{"formula": "ErCu4Au", "sg": "F-43m, #216", "case": "(100)-oriented surface, a half-occupied layer of Au termination above 2 Cu", "xc": "r2SCAN", "work function φ [eV]": 4.48}
{"formula": "Mg5Zn", "sg": "P4/mmm, #123", "case": "(001)-oriented surface, Mg termination above Mg and Zn", "xc": "r2SCAN", "work function φ [eV]": 3.57}
{"formula": "B2 NiAl", "sg": "Pm-3m, #221", "case": "(211)-oriented surface, spin-unpolarized", "xc": "r2SCAN", "work function φ [eV]": 4.68, "measured": "NiAl (CsCl structure (B2), Pm-3m): work function 4.81 eV ((110) face, photoemission low-energy cutoff)"}
{"formula": "MgZnGa", "sg": "C2/m, #12", "case": "(31-2)-oriented surface", "xc": "r2SCAN", "work function φ [eV]": 3.99}
{"formula": "Co6Ni8CuGa", "sg": "I4/mmm, #139", "case": "(111)-oriented surface", "xc": "r2SCAN", "work function φ [eV]": 4.93}
{"formula": "Mn3Al2B2", "sg": "Cmmm, #65", "case": "(061)-oriented surface", "xc": "r2SCAN", "work function φ [eV]": 4.59}
{"formula": "CsCl-type RhIn", "sg": "Pm-3m, #221", "case": "(110)-oriented surface, RhIn termination above RhIn", "xc": "r2SCAN", "work function φ [eV]": 4.68}
{"formula": "FeSi2", "sg": "P4/mmm, #123", "case": "(110)-oriented surface, 11.4 Å thick film", "xc": "optB86b-vdW", "work function φ [eV]": 5.02, "measured": "FeSi2 (Cmce): work function 4.7 eV (film, ultraviolet photoelectron spectroscopy)"}
{"formula": "tetragonal CeC2", "sg": "I4/mmm, #139", "case": "(110)-oriented surface, 15.7 Å thick film", "xc": "HSE06", "work function φ [eV]": 2.28, "measured": "CeC2 (I4/mmm): work function 2.49 eV"}
{"formula": "SrZn2InGa", "sg": "Imm2", "case": "(100) surface, 8.7 Å film", "xc": "BLYP", "work function φ [eV]": 2.62}
{"formula": "NaPt2Be2", "sg": "I4/mmm, #139", "case": "(001)-oriented surface", "xc": "LDA", "work function φ [eV]": 2.45}
{"formula": "AuCu3-type YIn3", "sg": "Pm-3m", "case": "(110) surface, ending in 2 In over YIn", "xc": "r2SCAN", "work function φ [eV]": 4.05}
{"formula": "BaPd", "sg": "Cmcm, #63", "case": "(001)-oriented surface, BaPd termination above BaPd", "xc": "r2SCAN", "work function φ [eV]": 2.54}
{"formula": "NdOs4B4", "sg": "P4_2/n, #86", "case": "(110)-oriented surface, Nd termination above B, Os and B", "xc": "r2SCAN", "work function φ [eV]": 2.29}
{"formula": "VPtAl", "sg": "P6_3/mmc, #194", "case": "(10-13)-oriented surface", "xc": "r2SCAN", "work function φ [eV]": 4.38}
{"formula": "Ti4GeN3", "sg": "P6_3/mmc, #194", "case": "(10-10)-oriented surface", "xc": "r2SCAN", "work function φ [eV]": 3.12}
{"formula": "SrCu9Sn4", "sg": "I4/mcm, #140", "case": "(101)-oriented surface, a half-occupied layer of Sr termination above Cu", "xc": "r2SCAN", "work function φ [eV]": 3.93}
{"formula": "A15 Zr3Sn", "case": "(211)-oriented surface", "xc": "r2SCAN", "work function φ [eV]": 3.61}
{"formula": "Pt4Ni4Ga", "sg": "I4/mmm", "case": "(100) surface, 7.8 Å film", "xc": "PBEsol", "work function φ [eV]": 4.94}
{"formula": "CuMnFeS4", "sg": "P4_122, #91", "case": "(100)-oriented surface, Cu2MnFeS4 termination above 2 S and 2 Mn", "xc": "r2SCAN", "work function φ [eV]": 5.45}
{"formula": "SnNb2SeS4", "sg": "P2_1/c, #14", "case": "(100)-oriented surface", "xc": "r2SCAN+rVV10", "work function φ [eV]": 6.15}
{"formula": "Y4IrTe2Se", "sg": "P2/m, #10", "case": "(001)-oriented surface, 2 Y termination above IrSe", "xc": "r2SCAN+rVV10", "work function φ [eV]": 3.35}
{"formula": "Sc6IrTe2", "sg": "P-62m", "case": "(10-10) surface, ending in Sc over Te", "xc": "r2SCAN", "work function φ [eV]": 3.24}
{"formula": "C15 HfW2", "sg": "Fd-3m", "case": "(111) surface, ending in Hf over 3 W", "xc": "r2SCAN", "work function φ [eV]": 2.89}